Simulation summary

Crystal; Symmetry; System; Method; Computed E_g [eV]; experiment
K2Te; Fm-3m; -; HSE06 hybrid DFT; 2.91; -
W3Pt2Al4; C222; on the lattice of W3Cu2Al4; DFT (PBEsol); 0.00; -
LuPO4; P4/nbm; -; HSE06 hybrid DFT; 6.40; LuPO4 (I41/amd): optical gap = 8.6 eV (host exciton creation energy)
CaTiN2; Pmmn; -; HSE06 hybrid DFT; 1.80; -
(H3O)Cl5; Cm; -; PBE+D3; 2.23; -
Cs2AgCuBr6; I4/mmm; -; DD-r2SCANH with spin-orbit coupling; 0.39; -
marcasite-type FeSe2; Pnnm; -; DFT (PBE); 0.42; band gap = 0.9 eV
Ca3In2N4; Pnnm; -; DD-RSH-CAM with spin-orbit coupling; 1.85; -
InAlP2; P3m1; -3% biaxial strain in the (0001) plane; DFT (PBE); 1.20; Al0.5In0.5P (alloy, F-43m): smallest direct gap = 2.61 eV (film, 6e+17 carriers per cm³, p-type cladding layer in laser structure, photoreflectance)
Na2ZnF4; P2/c; -; r2SCAN meta-GGA; 5.29; -
anti-rutile Ti2N; -; -; DFT (PBEsol); 0.00; -
GaAl2N3; P3m1; (10-10) plane strained biaxially by +1.5%; GW (G₀W₀@PBE); 4.02; GaAl2N3 (alloy, P63mc): band gap = 4.87 eV (film, optical transmittance and reflectance)
Li4H3F; P3m1; -; DD-r2SCANH; 7.36; -
Na7TaAs4; Pmn21; -; HSE06 hybrid DFT; 1.87; -
ZrTa4C5; R-3m; -; DFT (PBEsol); 0.00; -
Mg2ZnO3; I4/mmm; -; r2SCAN meta-GGA; 3.15; -